CaLu₂O₄ (Pnma), site: Lu; an estimate of Ce³⁺'s light (PBEsol ΔSCF and a learned potential's force constants); predicted Stokes shift ΔS of the Ce³⁺ activator 0.27 eV; est. emission FWHM per band (Ce³⁺ doublet, 300 K) 220 meV
Gd₂O(CO₃)₂ (P321); an estimate of Ce³⁺'s light (PBEsol ΔSCF and a learned potential's force constants) (remark: in a strongly distorted host); predicted Stokes shift ΔS of the Ce³⁺ activator 0.61 eV; est. emission FWHM per band (Ce³⁺ doublet, 300 K) 339 meV